Simulation summary

cubic Cs2YPuO6 [Fm-3m, #225]
functional: HSE06
calculated direct band gap: 2.92 eV

monoclinic Ag7Cu8GaAl16S32 [Cm, #8]
functional: r2SCANh
calculated density: 3.66 g cm⁻³

orthorhombic ScHfZn6 [Amm2, #38]
functional: r2SCAN
mean Bader atomic volume of scandium: 11.4 Å3
mean Bader atomic volume of hafnium: 15.6 Å3
mean Bader atomic volume of zinc: 16.7 Å3

hexagonal Ni3PtCu3 [P63/m, #176]
functional: r2SCAN
EFG tensor eigenvalue V_zz for Ni: 2.35 ×10²¹ V/m²
Ni quadrupolar asymmetry parameter η_Q: 0.58
abs(C_Q) for Ni: 9.21 MHz
Ni NQR frequency ν_NQR (highest line): 4.85 MHz
EFG tensor eigenvalue V_zz for Cu: -1.00 ×10²¹ V/m²
Cu quadrupolar asymmetry parameter η_Q: 0.07

Mo (110)/rock salt-structured LiF (001)
functional: r2SCAN+rVV10
remark: this method failed a lab check: a work of adhesion's change between two substrates
interfacial cleavage energy: 0.360 J m⁻²
work of adhesion (limited to the metal's work of cohesion): 0.361 J m⁻²
equilibrium contact angle: 153 deg

triclinic C12H16I3KMnO15 [P1, #1]
functional: r2SCAN+U+rVV10
stiffness matrix element C11: 38.5 GPa
stiffness matrix element C12: 11.2 GPa
stiffness matrix element C13: 14.3 GPa
stiffness matrix element C22: 50.5 GPa
stiffness matrix element C23: 20.6 GPa
stiffness matrix element C33: 37.4 GPa

rhombohedral Na4Pu3HfTe8 [R-3m, #166]
functional: r2SCAN+rVV10
6d-projected local density of states at the Fermi level per eV per plutonium atom: 0.22
5f-projected local density of states at the Fermi level per eV per plutonium atom: 2.26
5d-projected local density of states at the Fermi level per eV per hafnium atom: 0.52
5s-projected local density of states at the Fermi level per eV per tellurium atom: 0.004
5p-projected local density of states at the Fermi level per eV per tellurium atom: 0.036

SnSi2O6 [C2/c]
functional: r2SCAN
rigidity modulus: 66.0 GPa
modulus of elasticity: 165 GPa
Poisson's ratio (μ): 0.25
calculated density: 4.12 g cm⁻³
bulk modulus under hydrostatic loading: 108 GPa
universal anisotropy: 0.28

cubic GeTe2 [Pa-3, #205]
functional: vdW-DF3-opt2
formation enthalpy: 0.01 eV/atom

orthorhombic Rb3KH4 [Cmmm, #65]
functional: HSE06
bulk modulus B_0: 12 GPa

ZnxMn1−xV2O4 (x = 0.5) [I41/a, #88], random mixed crystal
functional: r2SCAN+U
average first-neighbour Zn–O interatomic distance: 1.97 Å
average first-neighbour Mn–O interatomic distance: 2.03 Å

tetragonal LuAlO3 [I4/mcm, #140]
functional: r2SCAN
VB1–VB2 splitting: 0.00 eV

La6AgAu [I4/mmm]
functional: r2SCAN
maximum ρλ over the transport axes: 106 ×10⁻¹⁶ Ω m²

Na2SrUF8 [I-4m2]
functional: r2SCAN+U
J_s: 0.13 T

AlTaO4 [Cmmm]
functional: r2SCAN
Al–O nearest-neighbor distance: 1.93 Å
Ta–O nearest-neighbor distance: 1.97 Å

tetragonal Hf4MoAl3 [P4/mmm, #123]
functional: r2SCAN
calculated E_gap: 0.00 eV

In5Br3I2 [C2/m]
functional: HSE06
calculated E_gap: 1.60 eV

orthorhombic Tb(SeO3)Cl [Pnma, #62], T = 300 K
functional: r2SCAN
frequency ω at which the normalized cumulative κ_L of 100 nm grains reaches 50%: 46 cm-1
frequency ω at which the normalized cumulative κ_L of 100 nm grains reaches 90%: 173 cm-1

In4SiS4 [Cc]
functional: r2SCAN+rVV10
stiffness matrix element C44: 8.2 GPa
stiffness matrix element C55: 16.9 GPa
stiffness matrix element C66: 10.0 GPa
stiffness matrix element C15: -0.3 GPa
stiffness matrix element C25: 2.7 GPa
stiffness matrix element C35: 5.1 GPa

orthorhombic MgSn2O5 [Cmcm, #63]
functional: r2SCANh
calculated E_gap: 3.54 eV

orthorhombic SrSbO2Te [Cmcm, #63]
functional: r2SCAN
a-axis hole mass m_h,a: 0.20 m_0
c-axis hole effective mass: 0.21 m_0
hole effective mass along [010]: 6.8 m_0

monoclinic Hf2TiSiO8 [P2/m, #10], 6 GPa
functional: HSE06
calculated E_g^dir: 3.923 eV

triclinic Hf2ScNb5C8 [P1, #1], close dopant pair
functional: HSE06
density of states within about 0.4 eV of the Fermi energy: 0.237 states/eV per atom

orthorhombic ZnNiPdO4 [Imma, #74]
functional: r2SCAN+U
mean Bader atomic volume of zinc: 11.0 Å3
mean Bader atomic volume of nickel: 8.5 Å3
mean Bader atomic volume of palladium: 10.8 Å3
mean Bader atomic volume of oxygen: 11.3 Å3

Ca2Zr3O8 [C2/m], electrons
functional: r2SCAN + SOC
Seebeck coefficient S at T = 300 K and doping concentration 1e+18 cm⁻³: -529 μV/K
Seebeck coefficient S at T = 300 K and doping concentration 1e+19 cm⁻³: -333 μV/K
Seebeck coefficient S at T = 300 K and doping concentration 1e+20 cm⁻³: -154 μV/K
Seebeck coefficient S at T = 300 K and doping concentration 1e+21 cm⁻³: -48 μV/K

tetragonal KLiTe [P4/nmm, #129], T = 300 K
functional: r2SCAN+rVV10
lattice heat conductivity: 2.8 W/mK
lattice thermal conductivity κ_l in the absence of isotopic disorder: 2.9 W/mK
lattice thermal conductivity at a grain size of 100 nm: 2.1 W/mK
lattice contribution to the thermal diffusivity: 2.1 mm²/s
isochoric volumetric heat capacity: 1.32 MJ/(m³ K)
heat-capacity-weighted relative anharmonic linewidth (% of phonon frequency): 1.9

tetragonal Cs3PdF5 [P4/mbm, #127]
functional: r2SCAN
energy above hull (E_hull): 0.0 meV per atom
cohesive energy E_c: 3.66 eV/atom
calculated density: 4.83 g cm⁻³

21.2Nb2O5–8.5TiO2–70.3TeO2 glass (mol%)
functional: r2SCAN+rVV10
remark: a learned potential made the glass
average Born effective charge of Nb: 6.36 e
average Born effective charge of O: -2.36 e
average Born effective charge of Te: 4.42 e
average Born effective charge of Ti: 5.52 e

triclinic Y4Zr3O12 [P-1, #2], (112) face, outermost layer O, subsurface O and 4 O, from the bulk band edges
functional: HSE06
valence band maximum below the vacuum level: 7.32 eV

monoclinic C4H6HgN8S2 [P21/c, #14]
functional: r2SCAN+rVV10
m_e* (2° from [001]): 1.3 m_0
electron effective mass along b: 12 m_0
electron mass in a direction 2° away from the perpendicular to the b–c plane: 42 m_0

hexagonal LaSF [P-6m2, #187], at the lattice parameters of LaSeF
functional: B3PW91
calculated E_g^dir: 3.059 eV
experimental value: unstrained LaSF (P4/nmm): band gap 2.71 eV (powder, diffuse reflectance)

CuAuGe [P4/nmm]
functional: r2SCAN
reflectance dip wavelength: 650 nm
reflectance at the dip: 68 %